We ran r²SCAN+rVV10 on monoclinic lanthanum antimonide (La2Sb5) (P2_1/m, No. 11) and found that its energy above hull (E_hull) is 0.0 meV atom⁻¹, its cohesive energy per atom is 4.10 eV/atom, its D(EF) is 0.03 per eV per atom, its unrenormalised electronic heat capacity coefficient is 0.49 mJ/(mol K²), its D_calc is 6.56 g/cc and its formation energy per atom including spin-orbit coupling is -0.898 eV/atom. We ran r2SCAN on Sc4Zn3Ge (R-3m) and found that its energy above hull (E_hull) is 67 meV atom⁻¹, its cohesive energy per atom is 3.56 eV/atom, its D(EF) is 0.71 per eV per atom, its unrenormalised electronic heat capacity coefficient is 13.44 mJ/(mol K²) and its D_calc is 5.06 g/cc. When Lu3Al5O12 (Ia-3d) is calculated with r2SCAN, the average atomic volume at 300 K is 10.64 Å3/atom, the density at 300 K is 6.65 g/cc, the static bulk modulus is 194 GPa, the K(T = 0 K) is 189 GPa, the K(T = 300 K) is 187 GPa and the Cp(300 K) is 352 J/(mol K). Experiment gives Lu3Al5O12 (Ia-3d) a density of 6.69 g/cm³ (garnet), a bulk modulus of 189 GPa (single crystal, from single-crystal elastic constants) and a heat capacity of 350 J/(mol K) (single crystal, 295 K). When trigonal gallium aluminum nitride (GaAlN2) (P3m1, No. 156) is calculated with r2SCAN, the phonon entropy at 50 K is 1.2 J/(mol K), the phonon entropy at 100 K is 8.4 J/(mol K), the phonon entropy at 200 K is 29.6 J/(mol K), the phonon entropy at 298 K is 51.6 J/(mol K), the phonon entropy at 600 K is 106.4 J/(mol K) and the phonon entropy at 1000 K is 153.6 J/(mol K). When tetragonal intermetallic V3Fe5Zn2 (P4/nmm, No. 129) is calculated with PET-OMat, harmonic, on a structure that the potential relaxed and DFT didn't, the upper edge divided by lower edge of the lowest-frequency gap in the phonon spectrum computed with a machine-learning force field (1 without a gap) is 1, the EZP (ML potential) is 34.6 meV atom⁻¹ and the MLIP vibrational entropy S_vib at 298 K is 304 J/(mol K). When rhombohedral intermetallic ScZr2NbZn8 (R3m, No. 160) is calculated with r2SCAN, the energy above hull (E_hull) is 30 meV atom⁻¹, the cohesive energy per atom is 3.12 eV/atom, the D(EF) is 0.44 per eV per atom, the unrenormalised electronic heat capacity coefficient is 12.4 mJ/(mol K²) and the D_calc is 7.25 g/cc. When tetragonal intermetallic Ba4CaZn5 (P4/mmm, No. 123) is calculated with r2SCAN, the energy above hull (E_hull) is 52 meV atom⁻¹, the cohesive energy per atom is 1.92 eV/atom, the D(EF) is 0.73 per eV per atom, the unrenormalised electronic heat capacity coefficient is 17.1 mJ/(mol K²) and the D_calc is 4.78 g/cc. When tetragonal barium lanthanum titanium oxide (BaLaTi2O6) (P4/mmm, No. 123) is calculated with PBEsol+DMFT, the coefficient of the T-linear term in the electronic heat capacity is 10.98 mJ/(mol K²). We ran r2SCAN on cubic Ag4(SO4)Te (P2_13, No. 198) and found that its phonon entropy at 50 K is 67 J/(mol K), its phonon entropy at 100 K is 151 J/(mol K), its phonon entropy at 200 K is 264 J/(mol K), its phonon entropy at 298 K is 340 J/(mol K), its phonon entropy at 600 K is 491 J/(mol K) and its phonon entropy at 1000 K is 612 J/(mol K). We ran PBEsol+DMFT on V3CrAl2C2 (P3m1) and found that its coefficient of the T-linear term in the electronic heat capacity is 14.760 mJ/(mol K²). We ran r2SCAN on cubic strontium silicide (Sr4Si23) (Pm-3n, No. 223) and found that its energy above hull (E_hull) is 87 meV atom⁻¹, its cohesive energy per atom is 4.34 eV/atom, its D(EF) is 0.43 per eV per atom, its unrenormalised electronic heat capacity coefficient is 27.5 mJ/(mol K²) and its D_calc is 3.07 g/cc. We ran r2SCAN on Y2RuSnC (P4/mmm) and found that its energy above hull (E_hull) is 63 meV atom⁻¹, its cohesive energy per atom is 5.63 eV/atom, its D(EF) is 0.44 per eV per atom, its unrenormalised electronic heat capacity coefficient is 5.20 mJ/(mol K²), its D_calc is 6.88 g/cc and its formation energy per atom including spin-orbit coupling is -0.554 eV/atom. When hexagonal intermetallic Mg3Ag5In (P6_3/mcm, No. 193) is calculated with r2SCAN, the energy above hull (E_hull) is 48 meV atom⁻¹, the cohesive energy per atom is 2.56 eV/atom, the D(EF) is 0.24 per eV per atom, the unrenormalised electronic heat capacity coefficient is 5.04 mJ/(mol K²) and the D_calc is 7.31 g/cc. When amorphous Mo0.64Nb0.36 is calculated with r2SCAN (remark: a learned potential made the glass), the phonon entropy at 300 K is 4.10 k_B per atom and the zero-point energy per atom is 30.1 meV atom⁻¹. We ran PBEsol+DMFT on Ru3CuAl4 (Pmmm) and found that its coefficient of the T-linear term in the electronic heat capacity is 4.544 mJ/(mol K²). When orthorhombic strontium platinum antimonide (Sr3Pt2Sb3) (Cmcm, No. 63) is calculated with r²SCAN+rVV10, the energy above hull (E_hull) is 30 meV atom⁻¹, the cohesive energy per atom is 4.37 eV/atom, the D(EF) is 0.28 per eV per atom, the unrenormalised electronic heat capacity coefficient is 5.28 mJ/(mol K²), the D_calc is 7.99 g/cc and the formation energy per atom including spin-orbit coupling is -1.042 eV/atom. We ran r2SCAN on Lu3CuO6 (P-1) and found that its phonon entropy at 50 K is 19 J/(mol K), its phonon entropy at 100 K is 59 J/(mol K), its phonon entropy at 200 K is 143 J/(mol K), its phonon entropy at 298 K is 214 J/(mol K), its phonon entropy at 600 K is 367 J/(mol K) and its phonon entropy at 1000 K is 489 J/(mol K). When orthorhombic intermetallic Ag5Au3 (Cmmm, No. 65) is calculated with r2SCAN, the energy above hull (E_hull) is 3 meV atom⁻¹, the cohesive energy per atom is 3.14 eV/atom, the D(EF) is 0.24 per eV per atom, the unrenormalised electronic heat capacity coefficient is 4.56 mJ/(mol K²), the D_calc is 13.51 g/cc and the formation energy per atom including spin-orbit coupling is -0.064 eV/atom. We ran PBEsol+DMFT on orthorhombic intermetallic Ca2IrRhAl (Imm2, No. 44) and found that its coefficient of the T-linear term in the electronic heat capacity is 4.920 mJ/(mol K²). When tetragonal intermetallic Nb4CrRu3 (P4/mmm, No. 123) is calculated with r2SCAN, the energy above hull (E_hull) is 71 meV atom⁻¹, the cohesive energy per atom is 6.20 eV/atom, the D(EF) is 0.81 per eV per atom, the unrenormalised electronic heat capacity coefficient is 15.28 mJ/(mol K²) and the D_calc is 9.74 g/cc. We ran r2SCAN on orthorhombic intermetallic Pd5ZnAl2 (Pbam, No. 55) and found that its energy above hull (E_hull) is 21 meV atom⁻¹, its cohesive energy per atom is 4.39 eV/atom, its D(EF) is 0.22 per eV per atom, its unrenormalised electronic heat capacity coefficient is 4.08 mJ/(mol K²) and its D_calc is 9.50 g/cc. When Pd5SnBi (P4/mmm) is calculated with r2SCAN, the energy above hull (E_hull) is 67 meV atom⁻¹, the cohesive energy per atom is 4.05 eV/atom, the D(EF) is 0.40 per eV per atom, the unrenormalised electronic heat capacity coefficient is 6.65 mJ/(mol K²), the D_calc is 11.34 g/cc and the formation energy per atom including spin-orbit coupling is -0.298 eV/atom. When orthorhombic Ti5C4O (Immm, No. 71) is calculated with r2SCAN, the energy above hull (E_hull) is 9 meV atom⁻¹, the cohesive energy per atom is 7.07 eV/atom, the D(EF) is 0.26 per eV per atom, the unrenormalised electronic heat capacity coefficient is 6.1 mJ/(mol K²) and the D_calc is 5.01 g/cc. We ran r²SCAN, harmonic, at constant volume on tetragonal intermetallic Ta3Ru (P4/nmm, No. 129) and found that its CV(298 K) from r2SCAN harmonic phonons is 95.2 J/(mol K).